Computed values

DFT-r2SCAN predicts that orthorhombic MnAl6 has a max. atomic-sphere spin moment m_s of 1.63 Bohr magnetons.
DFT-r2SCAN predicts that UCu4Au [F-43m, No. 216] has a max. atomic-sphere spin moment m_s of 2.25 Bohr magnetons.
DFT-r2SCAN gives Ag3BrF5 [C2/m] a max. atomic-sphere spin moment m_s of 0.44 Bohr magnetons.
DFT-r2SCAN gives AlCrS3 [Pnma, No. 62] a max. atomic-sphere spin moment m_s of 2.78 Bohr magnetons, a mean spin splitting ⟨ΔE_s⟩ of the filled bands (topmost 1 eV) of 0.013 eV, an average spin splitting within 1 eV above the conduction band minimum of 0.010 eV and an energy of the most stable non-altermagnetic spin configuration with respect to the most stable altermagnetic one of 0.4 meV per magnetic atom.
r²SCAN+U+rVV10 gives Ca3VCl8 [R-3m] a max. atomic-sphere spin moment m_s of 2.54 Bohr magnetons.
DFT-r2SCAN gives YTi2Ga4 [I4/mmm, No. 139] a max. atomic-sphere spin moment m_s of 0.76 Bohr magnetons.
r²SCAN+U gives Ra2CuV2F12 [P1] a max. atomic-sphere spin moment m_s of 1.50 Bohr magnetons.
DFT-r2SCAN predicts that Ti6InAl5 [Immm] has a max. atomic-sphere spin moment m_s of 0.32 Bohr magnetons.
DFT-r2SCAN predicts that NaBa3Gd3Si6O20 [Ama2, No. 40] has a max. atomic-sphere spin moment m_s of 6.86 Bohr magnetons, a mean spin splitting ⟨ΔE_s⟩ of the filled bands (topmost 1 eV) of 0.004 eV and an average spin splitting within 1 eV above the conduction band minimum of 0.00 eV.
DFT-r2SCAN predicts that ZnRu2O6 [P42/mnm, No. 136] has a max. atomic-sphere spin moment m_s of 1.25 Bohr magnetons and an energy of the most stable non-altermagnetic spin configuration with respect to the most stable altermagnetic one of -49 meV per magnetic atom.
r²SCAN+U predicts that Fr2MnF5 [P4/mmm, No. 123] has a max. atomic-sphere spin moment m_s of 3.29 Bohr magnetons.
DFT-r2SCAN gives Ba2AmTiO6 [Fm-3m, No. 225] a max. atomic-sphere spin moment m_s of 4.52 Bohr magnetons.
r²SCAN+rVV10 predicts that La2FeC [Immm, No. 71] has a max. atomic-sphere spin moment m_s of 2.11 Bohr magnetons.
DFT-r2SCAN gives Y3FeGa3Sn2 [P-62m, No. 189] a max. atomic-sphere spin moment m_s of 2.18 Bohr magnetons.
DFT-r2SCAN predicts that TiV2Pd8 [C2/m, No. 12] has a max. atomic-sphere spin moment m_s of 1.74 Bohr magnetons.
DFT-r2SCAN gives La2CoGe2 [C2/m] a max. atomic-sphere spin moment m_s of 1.52 Bohr magnetons.
DFT-r2SCAN gives Mn2Pd5Si [Pbam, No. 55] a max. atomic-sphere spin moment m_s of 4.19 Bohr magnetons and an energy of the most stable non-altermagnetic spin configuration with respect to the most stable altermagnetic one of -3.9 meV per magnetic atom.
DFT-r2SCAN gives Mn2Fe(CN)6 [P-31m, No. 162] a max. atomic-sphere spin moment m_s of 4.22 Bohr magnetons.
r²SCAN+rVV10 predicts that Ag2RuCl6 [P-1] has a max. atomic-sphere spin moment m_s of 1.19 Bohr magnetons.
r²SCAN+rVV10 gives PaAsTe [I4/mmm, No. 139] a max. atomic-sphere spin moment m_s of 0.45 Bohr magnetons.
DFT-r2SCAN predicts that Li2MnS3 [C2/m, No. 12] has a max. atomic-sphere spin moment m_s of 2.99 Bohr magnetons.
r²SCAN+U+rVV10 predicts that Cu3(SeO3)2Br2 [C2/m] has a max. atomic-sphere spin moment m_s of 0.66 Bohr magnetons.
DFT-r2SCAN gives Sc6HfAl [P4/mmm, No. 123] a max. atomic-sphere spin moment m_s of 0.24 Bohr magnetons.
r²SCAN+U predicts that BaCu4TiO(PO4)4 [P4/nmm, No. 129] has a max. atomic-sphere spin moment m_s of 0.73 Bohr magnetons and an energy of the most stable non-altermagnetic spin configuration with respect to the most stable altermagnetic one of -1.3 meV per magnetic atom. Measurements on BaCu4TiO(PO4)4 (P4212) find an ordered moment of 0.8 μB (for Cu, on each Cu site, at 1.5 K, by neutron diffraction, on a powder).